Computed values

crystal & space group & case & method & result & experiment \\
\hline
PtSiP & P21/c & element: Pt & harmonic phonons in HSE06 (as a correction to r2SCAN's) & ω_upper/ω_lower of the lowest phonon gap (HSE06, 1 if none) 1.27; ZPE (HSE06) 52.1 meV/atom; S_vib (298 K, HSE06) 68.4 J/(mol K); harmonic vibrational specific heat Cv at T = 298 K calculated with HSE06 63.0 J/(mol K); HSE06 Pt-projected mean phonon frequency 147 1/cm; average force constant of platinum (HSE06) 296 N/m & - \\
HfS3 (hafnium trisulphide) & P21/m, no. 11 & - & harmonic phonons in HSE06+D3 (as a correction to r2SCAN+rVV10's) & ω_upper/ω_lower of the lowest phonon gap (HSE06, 1 if none) 1.49; ZPE (HSE06) 44.8 meV/atom; S_vib (298 K, HSE06) 106.8 J/(mol K); harmonic vibrational specific heat Cv at T = 298 K calculated with HSE06 87.6 J/(mol K) & - \\
Nb4Sr5O15 & P321, no. 150 & element: O & harmonic phonons in HSE06 (as a correction to r2SCAN's) & ω_upper/ω_lower of the lowest phonon gap (HSE06, 1 if none) 1.01; ZPE (HSE06) 60.2 meV/atom; S_vib (298 K, HSE06) 552 J/(mol K); harmonic vibrational specific heat Cv at T = 298 K calculated with HSE06 475 J/(mol K); HSE06 oxygen phonon band center 406 1/cm; average force constant of oxygen (HSE06) 200 N/m & Nb4Sr5O15 (P-3c1): standard entropy 524.4 J/(mol K) (298 K, literature standard entropy); Nb4Sr5O15 (phase not stated): heat capacity 477.2 J/(mol K) (298.15 K) \\
V2SrO4 & C2221, no. 20 & element: Sr & harmonic phonons in HSE06 (with PBEsol+U's Born charges) & ω_upper/ω_lower of the lowest phonon gap (HSE06, 1 if none) 1; ZPE (HSE06) 65.2 meV/atom; S_vib (298 K, HSE06) 124.6 J/(mol K); harmonic vibrational specific heat Cv at T = 298 K calculated with HSE06 135.8 J/(mol K); HSE06 Sr-projected mean phonon frequency 169 1/cm; average force constant of strontium (HSE06) 173 N/m & - \\
reidite (ZrSiO4) & I41/a & - & harmonic phonons in HSE06 (as a correction to r2SCAN's) & ω_upper/ω_lower of the lowest phonon gap (HSE06, 1 if none) 1.16; ZPE (HSE06) 89.7 meV/atom; S_vib (298 K, HSE06) 78.0 J/(mol K); harmonic vibrational specific heat Cv at T = 298 K calculated with HSE06 97.2 J/(mol K) & ZrSiO4 (zircon, I41/amd): standard entropy 84 J/(mol K) (298 K), heat capacity 98.4 J/(mol K) (298 K) \\
MgS2 & Pa-3, no. 205 & - & harmonic phonons in HSE06 (as a correction to r2SCAN's) & ω_upper/ω_lower of the lowest phonon gap (HSE06, 1 if none) 1.45; ZPE (HSE06) 46.9 meV/atom; S_vib (298 K, HSE06) 72.9 J/(mol K); harmonic vibrational specific heat Cv at T = 298 K calculated with HSE06 65.4 J/(mol K) & - \\
Li2KBO3 & Pnma, no. 62 & - & harmonic phonons in HSE06 (as a correction to r2SCAN's) & ω_upper/ω_lower of the lowest phonon gap (HSE06, 1 if none) 1.07; ZPE (HSE06) 86.7 meV/atom; S_vib (298 K, HSE06) 130.2 J/(mol K); harmonic vibrational specific heat Cv at T = 298 K calculated with HSE06 118.3 J/(mol K) & - \\
AuCuK2S4 & Amm2, no. 38 & element: Cu & harmonic phonons in HSE06 (as a correction to r2SCAN's) & ω_upper/ω_lower of the lowest phonon gap (HSE06, 1 if none) 1.07; ZPE (HSE06) 33.4 meV/atom; S_vib (298 K, HSE06) 292.0 J/(mol K); harmonic vibrational specific heat Cv at T = 298 K calculated with HSE06 183.2 J/(mol K); HSE06 Cu-projected mean phonon frequency 210 1/cm; average force constant of copper (HSE06) 235 N/m & - \\
PtOsP4 & P21, no. 4 & element: Pt & harmonic phonons in HSE06 (as a correction to r2SCAN's) & ω_upper/ω_lower of the lowest phonon gap (HSE06, 1 if none) 1.16; ZPE (HSE06) 57.3 meV/atom; S_vib (298 K, HSE06) 122.4 J/(mol K); harmonic vibrational specific heat Cv at T = 298 K calculated with HSE06 122.4 J/(mol K); HSE06 Pt-projected mean phonon frequency 154 1/cm; average force constant of platinum (HSE06) 316 N/m & - \\
TeO2 (tellurium(IV) oxide) & Pca21, no. 29 & - & harmonic phonons in HSE06+D3 (as a correction to r2SCAN+rVV10's) & ω_upper/ω_lower of the lowest phonon gap (HSE06, 1 if none) 1.17; ZPE (HSE06) 63.4 meV/atom; S_vib (298 K, HSE06) 66.3 J/(mol K); harmonic vibrational specific heat Cv at T = 298 K calculated with HSE06 58.2 J/(mol K) & TeO2 (P41212): standard entropy 17.7 cal/(mol K) (298 K), heat capacity 15.89 cal/(mol K) (298 K) \\
RuMoTiTe & P4/nmm, no. 129 & element: Te & harmonic phonons in HSE06 (as a correction to r2SCAN's) & ω_upper/ω_lower of the lowest phonon gap (HSE06, 1 if none) 1; ZPE (HSE06) 35.2 meV/atom; S_vib (298 K, HSE06) 118.0 J/(mol K); harmonic vibrational specific heat Cv at T = 298 K calculated with HSE06 92.4 J/(mol K); HSE06 Te-projected mean phonon frequency 161 1/cm; average force constant of tellurium (HSE06) 214 N/m & - \\
AlVO4 & C2221 & element: V & harmonic phonons in HSE06 (as a correction to r2SCAN's) & ω_upper/ω_lower of the lowest phonon gap (HSE06, 1 if none) 1.08; ZPE (HSE06) 84.0 meV/atom; S_vib (298 K, HSE06) 118.8 J/(mol K); harmonic vibrational specific heat Cv at T = 298 K calculated with HSE06 102.0 J/(mol K); HSE06 V-projected mean phonon frequency 455 1/cm; average force constant of vanadium (HSE06) 913 N/m & - \\
Cu2S (dicopper sulfide) & P43212, no. 96 & element: Cu & harmonic phonons in HSE06 (as a correction to r2SCAN's) & ω_upper/ω_lower of the lowest phonon gap (HSE06, 1 if none) 1.2; ZPE (HSE06) 29.5 meV/atom; S_vib (298 K, HSE06) 112.5 J/(mol K); harmonic vibrational specific heat Cv at T = 298 K calculated with HSE06 70.2 J/(mol K); HSE06 Cu-projected mean phonon frequency 108 1/cm; average force constant of copper (HSE06) 57 N/m & Cu2S (phase not stated): heat capacity 76.91 J/(mol K) (298.15 K); Cu2S (α): standard entropy 121 J/(mol K) (298.15 K) \\